Computed values

PBE+D3(BJ) run on AlCl₃ in C2/m, #12, two-dimensional crystal, 1L nanosheet finished: energy of cleavage = 0.18 J/m²
PET-OMat-S (machine-learned potential) run on TaSi₄Ge₅ in Cm, #8 finished: Voigt–Reuss–Hill shear modulus = 26.94 GPa, Hill Young's modulus EH = 71.52 GPa
HSE run on HgLi₂SiSe₄ in I4̄2m, #121 finished: atomic volume = 24.0 Å3/atom
MEAM (force field) run on Al₃Pt₂ in P3̄m1, #164, -3% equibiaxial strain in (0001) finished: atomic volume = 15.7 Å3/atom
r²SCAN run on Fe₅Mn₃As₄ in P4mm, #99 finished: highest magnetic moment on any atom = 3.86 μB, net magnetization = 0.66 T, magnitude of the spin polarisation P at the Fermi energy = 27 %, energy change from FM to the most stable non-FM ordering = -95 meV per magnetic atom
PET-OMat, anharmonic (SCPH), at 300 K (on a structure that the potential relaxed and DFT didn't) run on NiHgF₆ in R3̄m, #166, temperature: 300 finished: mean atomic volume at 300 K by SCPH with a machine-learned force field (MLFF) = 13.98 Å3/atom
GGA-PBEsol run on NiAs-type PdTe finished: intrinsic resistivity at 300 K = 21.6 micro-ohm cm; vs experiment: resistivity = 61.7 μΩ cm (NiAs-type hexagonal, single crystal, 300 K, four-probe resistivity)
PET-OMat-S (machine-learned potential) run on Ti2NbCN2 in I4/mmm finished: Voigt–Reuss–Hill shear modulus = 153.6 GPa, Hill Young's modulus EH = 387.6 GPa, second-order elastic constant C11 = 474.2 GPa, second-order elastic constant C12 = 200.5 GPa, second-order elastic constant C13 = 137.8 GPa, second-order elastic constant C33 = 541.4 GPa
HSE06@PBE run on AlB2N2P in I-4m2 finished: calculated minimum direct band gap = 2.170 eV
r²SCAN run on Hf₂N₂S in Immm, #71 finished: static dielectric constant ε0 = 25.9
r²SCANh run on Li2SrSiS4 in I-42m finished: formation enthalpy = -1.60 eV atom⁻¹
r²SCAN+rVV10 run on elpasolite ScKCs₂Cl₆ in Fm3̄m, #225 finished: density = 2.96 g/cm3, E_compound − E_competing phases = -5 meV/atom, cohesive energy = 3.94 eV atom⁻¹
r²SCAN run on MgKPO₄ in P2₁/c, #14 finished: density = 2.55 g/cm3, E_compound − E_competing phases = -25 meV/atom, cohesive energy = 5.19 eV atom⁻¹
r²SCAN run on ordered USb₁.₅As₀.₅ in P4̄m2, #115 finished: atomic volume = 26.5 Å3/atom
GGA-PBE run on Cr₂PbO₄ in Fd3̄m, #227 finished: highest magnetic moment on any atom = 2.48 μB, net magnetization = 0.78 T, energy change from FM to the most stable non-FM ordering = 1 meV per magnetic atom
PET-OMAD-S (machine-learned potential) run on PbTe in Fm3̄m, #225, lattice fixed to that of BaTe finished: polycrystalline longitudinal elastic wave velocity vl = 2.153 km/s, vt (polycrystal) = 1.375 km/s, elastic-constant Debye temperature TD = 129.6 K; vs experiment: unstrained PbTe (NaCl type, Fm-3m): longitudinal speed of sound = 2900 m/s, or 2.9 km/s; unstrained PbTe (phase not stated): Debye temperature = 136 K (100 K); unstrained PbTe (rock-salt, Fm-3m): transverse speed of sound = 1610 m/s (ultrasonic)
r²SCAN run on Ba₂CaNbO₆H in Cm, #8 finished: calculated smallest direct gap = 4.00 eV
Boltzmann equation in PET-MAD, on a structure that the potential relaxed and DFT didn't run on SnCaCs₂O₄ in Pnma, #62, temperature: 300 finished: off-diagonal share of the lattice thermal conductivity at 300 K in an MLIP-based BTE calculation = 36 %, 4-phonon scattering normalised by total scattering for heat-transporting modes at 300 K (phonon Boltzmann equation, MLFF) = 15 %, phonon MFP at 50% of cumulative κL at 300 K from the Boltzmann transport equation with an MLIP = 2.2 nm
GGA-PBEsol run on Na3LiBr4 in Pm-3m (remark: doubtful: the cell and its end members may not have kept one structure) finished: energy relative to the composition-weighted average of NaBr and LiBr in their Fm3̄m forms = 21.99 meV/atom
r²SCAN run on BeNb₂BP in P6̄m2, #187 finished: intrinsic resistivity at 300 K = 30.5 micro-ohm cm
GGA-PBE run on LaUO4 in I41/a finished: density = 8.73 g/cm3, E_compound − E_competing phases = 53 meV/atom, cohesive energy = 7.20 eV atom⁻¹, total density of states (TDOS) at EF = 1.10 per eV per atom
r²SCAN+rVV10 run on K3Mn2OsH9 in P63/mmc finished: density = 3.25 g/cm3, E_compound − E_competing phases = 54 meV/atom, cohesive energy = 2.85 eV atom⁻¹
HSE06@PBE run on wurtzite SnC (112̄0) surface, slab thickness 8.9 Å, H-passivated finished: calculated band gap = 3.04 eV
PET-OMat-S (machine-learned potential) run on WC-type ZrTe finished: lowest optical phonon frequency at Γ (imaginary shown as negative) = 204.7 cm⁻¹
r²SCAN run on Hf4Co3As4 in P-43m, no spin finished: calculated band gap = 0.00 eV
PET-OMAD-S (machine-learned potential) run on ZnBeS₂ in P3m1, #156 finished: atomic volume = 16.7 Å3/atom
r²SCAN+D4 run on ordered AlTe₀.₅Se₀.₅ in P6̄m2, #187, [112̄0]–[0001] shear strain: +1.5% finished: calculated band gap = 1.27 eV
HSE run on TiCaN₂ in P4/nmm, #129 finished: calculated smallest direct gap = 1.98 eV, density = 3.60 g/cm3
r²SCAN+rVV10, from the optical spectrum run on Nb₃Hg₄S₆ in P6̄2m, #189 finished: Drude plasma frequency = 2.87 eV
GGA-PBEsol run on MgCuAl in Imma finished: net spin moment = 0.00 μ_B/atom
PET-OMAD-S (machine-learned potential) run on InAlNSb in P3m1 finished: lowest optical phonon frequency at Γ (imaginary shown as negative) = 54.55 cm⁻¹
r²SCAN run on Rh₃Y₂Si₅ in Ibam, #72 finished: calculated band gap = 0.00 eV; vs experiment: band gap = 0 eV (a metal, no gap)